When NiPTi [Pnma, no. 62] is calculated with r2SCAN+rVV10, the D_calc is 6.23 g/cm³, the signed distance to the hull of all other phases (positive above) is -114 meV per atom, the crystal binding energy relative to isolated atoms is 5.61 eV/atom and the D(E_F) is 0.62 per eV per atom.
We ran DFT (r2SCAN) on KNaCaSn [F-43m] and found that its formation enthalpy is -0.36 eV/atom.
When zinc blende aluminum phosphide [F-43m, no. 216] is calculated with GW (G0W0@PBE), the calculated minimum direct band gap is 4.162 eV. Experiment gives it a smallest direct gap of 3.62 eV (experimental value from Madelung's handbook).
When a 2D sheet of GaInS2 (bilayer, one layer rotated by 180°, S at the hollow site) is calculated with PET-MAD-S 1.6+D3(BJ) (machine-learned potential), the interlayer binding energy of the bilayer is 0.292 J/m2.